Calculated properties

In2Se3 in I4_1md, tetragonal by r2SCAN+rVV10 → vibrational entropy (50 K) 46.0 J/(mol K), vibrational entropy (100 K) 95.5 J/(mol K), vibrational entropy (200 K) 167.5 J/(mol K), vibrational entropy (298 K) 214.0 J/(mol K), vibrational entropy (600 K) 299.0 J/(mol K), vibrational entropy (1000 K) 362.5 J/(mol K); vs expt.: In2Se3 (hexagonal): standard entropy = 195 J/(mol K)
Y2Cu2O5 in C2/m by r2SCAN → vibrational entropy (50 K) 13.5 J/(mol K), vibrational entropy (100 K) 50.4 J/(mol K), vibrational entropy (200 K) 130.5 J/(mol K), vibrational entropy (298 K) 197.1 J/(mol K), vibrational entropy (600 K) 336.6 J/(mol K), vibrational entropy (1000 K) 447.3 J/(mol K); vs expt.: Y2Cu2O5 (Pna21): standard entropy = 196.5 J/(mol K) (powder, 298.15 K, adiabatic calorimetry)
Na2Ba2B10O17(OH)2 in C2, monoclinic by r2SCAN → vibrational entropy (50 K) 32 J/(mol K), vibrational entropy (100 K) 116 J/(mol K), vibrational entropy (200 K) 294 J/(mol K), vibrational entropy (298 K) 452 J/(mol K), vibrational entropy (600 K) 861 J/(mol K), vibrational entropy (1000 K) 1242 J/(mol K)
Sr3PBr3 in I4_132, cubic by r2SCAN+rVV10 → vibrational entropy (50 K) 47.6 J/(mol K), vibrational entropy (100 K) 123.9 J/(mol K), vibrational entropy (200 K) 228.2 J/(mol K), vibrational entropy (298 K) 294.7 J/(mol K), vibrational entropy (600 K) 414.4 J/(mol K), vibrational entropy (1000 K) 503.3 J/(mol K)
Ba2Cu3VS6 in C2/c, monoclinic by r2SCAN → vibrational entropy (50 K) 72 J/(mol K), vibrational entropy (100 K) 173 J/(mol K), vibrational entropy (200 K) 324 J/(mol K), vibrational entropy (298 K) 430 J/(mol K), vibrational entropy (600 K) 629 J/(mol K), vibrational entropy (1000 K) 780 J/(mol K)
TlRaIO6 in P312, trigonal by r2SCAN → vibrational entropy (50 K) 36.0 J/(mol K), vibrational entropy (100 K) 83.7 J/(mol K), vibrational entropy (200 K) 162.9 J/(mol K), vibrational entropy (298 K) 226.8 J/(mol K), vibrational entropy (600 K) 363.6 J/(mol K), vibrational entropy (1000 K) 472.5 J/(mol K)
VO2 in I4/m, tetragonal by r2SCAN+U → vibrational entropy (50 K) 1.5 J/(mol K), vibrational entropy (100 K) 8.1 J/(mol K), vibrational entropy (200 K) 27.0 J/(mol K), vibrational entropy (298 K) 45.9 J/(mol K), vibrational entropy (600 K) 89.4 J/(mol K), vibrational entropy (1000 K) 125.4 J/(mol K); vs expt.: VO2 (alpha, monoclinic, P21/c): standard entropy = 51.5 J/(mol K) (298 K)
AgCuGa2O4 in P-6m2 by r2SCAN → vibrational entropy (50 K) 13.6 J/(mol K), vibrational entropy (100 K) 46.4 J/(mol K), vibrational entropy (200 K) 113.6 J/(mol K), vibrational entropy (298 K) 169.6 J/(mol K), vibrational entropy (600 K) 290.4 J/(mol K), vibrational entropy (1000 K) 388.0 J/(mol K)
CuAl2AsSe2 in I-4m2, tetragonal by r2SCAN → vibrational entropy (50 K) 21.0 J/(mol K), vibrational entropy (100 K) 63.0 J/(mol K), vibrational entropy (200 K) 135.0 J/(mol K), vibrational entropy (298 K) 186.6 J/(mol K), vibrational entropy (600 K) 285.6 J/(mol K), vibrational entropy (1000 K) 361.2 J/(mol K)
LiGaV4O8 in I-4 by r2SCAN+U → vibrational entropy (50 K) 6 J/(mol K), vibrational entropy (100 K) 34 J/(mol K), vibrational entropy (200 K) 122 J/(mol K), vibrational entropy (298 K) 210 J/(mol K), vibrational entropy (600 K) 414 J/(mol K), vibrational entropy (1000 K) 584 J/(mol K)
BaZnCr2O8 in R-3, rhombohedral by r2SCAN → vibrational entropy (50 K) 25 J/(mol K), vibrational entropy (100 K) 80 J/(mol K), vibrational entropy (200 K) 182 J/(mol K), vibrational entropy (298 K) 263 J/(mol K), vibrational entropy (600 K) 437 J/(mol K), vibrational entropy (1000 K) 580 J/(mol K)
CrSbS4 in C2/m, monoclinic by r2SCAN+rVV10 → vibrational entropy (50 K) 11.4 J/(mol K), vibrational entropy (100 K) 40.2 J/(mol K), vibrational entropy (200 K) 105.0 J/(mol K), vibrational entropy (298 K) 154.8 J/(mol K), vibrational entropy (600 K) 253.2 J/(mol K), vibrational entropy (1000 K) 328.2 J/(mol K)
K2CoS2 in Ibam, orthorhombic by r2SCAN+rVV10 → vibrational entropy (50 K) 20.0 J/(mol K), vibrational entropy (100 K) 62.0 J/(mol K), vibrational entropy (200 K) 129.0 J/(mol K), vibrational entropy (298 K) 174.5 J/(mol K), vibrational entropy (600 K) 258.5 J/(mol K), vibrational entropy (1000 K) 321.5 J/(mol K)
Y3InS6 in Pnnm, orthorhombic by r2SCAN → vibrational entropy (50 K) 24 J/(mol K), vibrational entropy (100 K) 89 J/(mol K), vibrational entropy (200 K) 212 J/(mol K), vibrational entropy (298 K) 300 J/(mol K), vibrational entropy (600 K) 466 J/(mol K), vibrational entropy (1000 K) 592 J/(mol K)
Tb7MnBr12 in R-3 by r2SCAN+rVV10 → vibrational entropy (50 K) 168 J/(mol K), vibrational entropy (100 K) 398 J/(mol K), vibrational entropy (200 K) 704 J/(mol K), vibrational entropy (298 K) 896 J/(mol K), vibrational entropy (600 K) 1240 J/(mol K), vibrational entropy (1000 K) 1494 J/(mol K)
Mg3In2S6 in R3 by r2SCAN+rVV10 → vibrational entropy (50 K) 38 J/(mol K), vibrational entropy (100 K) 107 J/(mol K), vibrational entropy (200 K) 229 J/(mol K), vibrational entropy (298 K) 321 J/(mol K), vibrational entropy (600 K) 500 J/(mol K), vibrational entropy (1000 K) 638 J/(mol K)
CrVO4-type FeVO4 by r2SCAN+U → vibrational entropy (50 K) 4.2 J/(mol K), vibrational entropy (100 K) 21.0 J/(mol K), vibrational entropy (200 K) 65.4 J/(mol K), vibrational entropy (298 K) 104.4 J/(mol K), vibrational entropy (600 K) 191.4 J/(mol K), vibrational entropy (1000 K) 263.4 J/(mol K)
SrFeSbO5 in C2/c by r2SCAN+U → vibrational entropy (50 K) 12.0 J/(mol K), vibrational entropy (100 K) 42.4 J/(mol K), vibrational entropy (200 K) 106.4 J/(mol K), vibrational entropy (298 K) 161.6 J/(mol K), vibrational entropy (600 K) 281.6 J/(mol K), vibrational entropy (1000 K) 378.4 J/(mol K)
chalcopyrite ZnSnP2 in I-42d, tetragonal by r2SCAN → vibrational entropy (50 K) 12.4 J/(mol K), vibrational entropy (100 K) 37.6 J/(mol K), vibrational entropy (200 K) 82.8 J/(mol K), vibrational entropy (298 K) 116.8 J/(mol K), vibrational entropy (600 K) 182.4 J/(mol K), vibrational entropy (1000 K) 232.4 J/(mol K); vs expt.: standard entropy = 138.6 J/(mol K)
ZnP in P-1, triclinic by r2SCAN → vibrational entropy (50 K) 7.8 J/(mol K), vibrational entropy (100 K) 21.8 J/(mol K), vibrational entropy (200 K) 45.2 J/(mol K), vibrational entropy (298 K) 62.2 J/(mol K), vibrational entropy (600 K) 95.0 J/(mol K), vibrational entropy (1000 K) 120.2 J/(mol K)
K4Mo2O6S2·3H2O in C2/c, monoclinic by r2SCAN → vibrational entropy (50 K) 76 J/(mol K), vibrational entropy (100 K) 202 J/(mol K), vibrational entropy (200 K) 402 J/(mol K), vibrational entropy (298 K) 550 J/(mol K), vibrational entropy (600 K) 856 J/(mol K), vibrational entropy (1000 K) 1106 J/(mol K)
PbCl2-type BaBrCl in Pnma by r2SCAN+rVV10 → vibrational entropy (50 K) 25.8 J/(mol K), vibrational entropy (100 K) 61.2 J/(mol K), vibrational entropy (200 K) 107.7 J/(mol K), vibrational entropy (298 K) 136.5 J/(mol K), vibrational entropy (600 K) 188.4 J/(mol K), vibrational entropy (1000 K) 226.5 J/(mol K)
Ba3Nb2VO9 in P-3m1, trigonal by r2SCAN+U → vibrational entropy (50 K) 22 J/(mol K), vibrational entropy (100 K) 87 J/(mol K), vibrational entropy (200 K) 222 J/(mol K), vibrational entropy (298 K) 333 J/(mol K), vibrational entropy (600 K) 564 J/(mol K), vibrational entropy (1000 K) 748 J/(mol K)
Ga2SnTe in I-42d by r2SCAN+rVV10 → vibrational entropy (50 K) 27.6 J/(mol K), vibrational entropy (100 K) 66.8 J/(mol K), vibrational entropy (200 K) 124.4 J/(mol K), vibrational entropy (298 K) 161.6 J/(mol K), vibrational entropy (600 K) 230.0 J/(mol K), vibrational entropy (1000 K) 280.4 J/(mol K)
Ti3Pt4Sb4 in I-42m, tetragonal by r2SCAN → vibrational entropy (50 K) 41 J/(mol K), vibrational entropy (100 K) 129 J/(mol K), vibrational entropy (200 K) 276 J/(mol K), vibrational entropy (298 K) 376 J/(mol K), vibrational entropy (600 K) 562 J/(mol K), vibrational entropy (1000 K) 701 J/(mol K)
half-Heusler ZrPdPb by r2SCAN → vibrational entropy (50 K) 13.5 J/(mol K), vibrational entropy (100 K) 42.3 J/(mol K), vibrational entropy (200 K) 85.5 J/(mol K), vibrational entropy (298 K) 113.7 J/(mol K), vibrational entropy (600 K) 165.0 J/(mol K), vibrational entropy (1000 K) 203.1 J/(mol K)
Y2Pd2In in P4/mbm, tetragonal by r2SCAN → vibrational entropy (50 K) 33.5 J/(mol K), vibrational entropy (100 K) 91.0 J/(mol K), vibrational entropy (200 K) 168.0 J/(mol K), vibrational entropy (298 K) 216.0 J/(mol K), vibrational entropy (600 K) 302.0 J/(mol K), vibrational entropy (1000 K) 365.5 J/(mol K)
ZrMo2O8 in Pmn21 by r2SCAN → vibrational entropy (50 K) 30 J/(mol K), vibrational entropy (100 K) 80 J/(mol K), vibrational entropy (200 K) 175 J/(mol K), vibrational entropy (298 K) 250 J/(mol K), vibrational entropy (600 K) 409 J/(mol K), vibrational entropy (1000 K) 541 J/(mol K); vs expt.: ZrMo2O8 (cubic, Pa-3): standard entropy = 254.3 J/(mol K) (298.15 K, small chemical and phase impurities present)
Ti3Ni4Bi2Sb2 in I-42m, tetragonal by r2SCAN → vibrational entropy (50 K) 31 J/(mol K), vibrational entropy (100 K) 107 J/(mol K), vibrational entropy (200 K) 245 J/(mol K), vibrational entropy (298 K) 344 J/(mol K), vibrational entropy (600 K) 528 J/(mol K), vibrational entropy (1000 K) 667 J/(mol K)
Ba7Ga(BO3)6 in R-3, rhombohedral by r2SCAN → vibrational entropy (50 K) 83 J/(mol K), vibrational entropy (100 K) 240 J/(mol K), vibrational entropy (200 K) 512 J/(mol K), vibrational entropy (298 K) 720 J/(mol K), vibrational entropy (600 K) 1168 J/(mol K), vibrational entropy (1000 K) 1542 J/(mol K)
Dy2Fe2Si2C in C2/m, monoclinic by r2SCAN → vibrational entropy (50 K) 13.3 J/(mol K), vibrational entropy (100 K) 49.7 J/(mol K), vibrational entropy (200 K) 121.8 J/(mol K), vibrational entropy (298 K) 177.1 J/(mol K), vibrational entropy (600 K) 288.4 J/(mol K), vibrational entropy (1000 K) 375.2 J/(mol K)
GaS in R-3m, rhombohedral by r2SCAN+rVV10 → vibrational entropy (50 K) 5.6 J/(mol K), vibrational entropy (100 K) 17.6 J/(mol K), vibrational entropy (200 K) 40.0 J/(mol K), vibrational entropy (298 K) 57.0 J/(mol K), vibrational entropy (600 K) 89.8 J/(mol K), vibrational entropy (1000 K) 114.8 J/(mol K); vs expt.: GaS (P63/mmc): standard entropy = 13.8 cal/(mol K) (298 K)